Simulation summary

Experiment gives unstrained NiFe (alloy, Fm-3m) an ordered moment of 2.6 μB (for Fe, neutron diffuse scattering). When L10 NiFe (-1.5% uniaxial deformation along [100]) is calculated with DFT (LDA), the density of states within about 0.2 eV of the Fermi energy is 0.861 states/eV per atom, the degree of spin polarisation around E_F is 3.02 %, the highest spin magnetic moment among all atomic sites is 2.226 μ_B, the energy relative to the unstrained structure is 2.764 meV atom⁻¹ and the σ (uniaxial, tension positive) is -5.772 GPa.